At the PBE0 level, monoclinic Na2In2GeSe6 [Cc, No. 9] (at the r2SCAN+rVV10 geometry) shows a theoretical bandgap of 3.07 eV. As measured, it has a band gap of 2.47 eV (powder, UV-vis-NIR diffuse reflectance).
At the DFT-HSE06 level, tetragonal Rb4Hg3F10 [I4/mmm, No. 139] shows a theoretical bandgap of 2.70 eV.
At the DFT-HSE06 level, Ba2MgZnAs4 [I-4m2] shows a theoretical bandgap of 0.00 eV.
At the HSE12 level, AgCdScSe3 [Cm] shows a theoretical bandgap of 2.51 eV.
At the DFT-HSE06 level, monoclinic LaAsP4 [P2_1/m, No. 11] shows a theoretical bandgap of 0.62 eV.
At the DFT-PBEsol level, chalcopyrite-type zinc germanium phosphide ((001) biaxial strain, ε = -1.5%) shows a theoretical bandgap of 1.00 eV. Measurements on unstrained ZnGeP2 (chalcopyrite, I-42d) find a band gap of 2.2 eV (298 K).
According to DFT-HSE06, alpha-molybdenum disilicide [I4/mmm, No. 139] has a theoretical bandgap of 0.00 eV.
According to DFT-r2SCAN, cubic TiCo4Zn [F-43m, No. 216] has a theoretical bandgap of 0.00 eV.
According to r2SCAN+rVV10, monoclinic GeSiS [P2, No. 3] has a theoretical bandgap of 0.51 eV.
According to DFT-HSE06, monoclinic Ag3Au6In [P2_1/m, No. 11] has a theoretical bandgap of 0.00 eV.
At the DFT-HSE06 level, rhombohedral Sn2Ge2Si3 [R3m, No. 160] shows a theoretical bandgap of 0.00 eV.
At the DFT-HSE06 level, monoclinic V3(PO4)4 [P2_1/c, No. 14] shows a theoretical bandgap of 2.50 eV.
According to r2SCAN+rVV10, monoclinic Rb2YPaTe4 [P2/m, No. 10] has a theoretical bandgap of 0.00 eV.
At the DFT-HSE06 level, cubic Rb2TiAt6 [Fm-3m, No. 225] shows a theoretical bandgap of 1.40 eV.
According to DFT-r2SCAN, monoclinic Pt2GaGe [P2_1/m, No. 11] has a theoretical bandgap of 0.00 eV.
According to DFT-HSE06, tetragonal Ga2BiAs [P-4m2, No. 115] has a theoretical bandgap of 0.00 eV.
At the DFT-HSE06 level, cubic Ta3PtN [Pm-3m, No. 221] shows a theoretical bandgap of 0.00 eV.
According to DFT-HSE06, tetragonal FrRbH2 [P4/mmm, No. 123] has a theoretical bandgap of 2.79 eV.
According to DFT-r2SCAN, TaGe [I41/amd] has a theoretical bandgap of 0.00 eV.
At the r2SCAN+rVV10 level, monoclinic ordered Sn0.75Ge0.25Te [Pm, No. 6] shows a theoretical bandgap of 0.30 eV.
At the DFT-r2SCAN level, monoclinic V6C5 [C2/m, No. 12] shows a theoretical bandgap of 0.00 eV. As measured, V6C5 (phase not stated) has a band gap of 0 eV (metallic, no gap).
According to DFT-HSE06, trigonal HfSn4Se9Te [P3m1, No. 156] (in the HfPt4Se9Te lattice) has a theoretical bandgap of 0.00 eV.
At the DFT (LDA) level, monoclinic C6H6S6 [P2_1/c, No. 14] shows a theoretical bandgap of 2.29 eV.
According to PBEsol+DMFT, orthorhombic FeCoPtPd [Pmmm, No. 47] has a theoretical bandgap of 0.00 eV.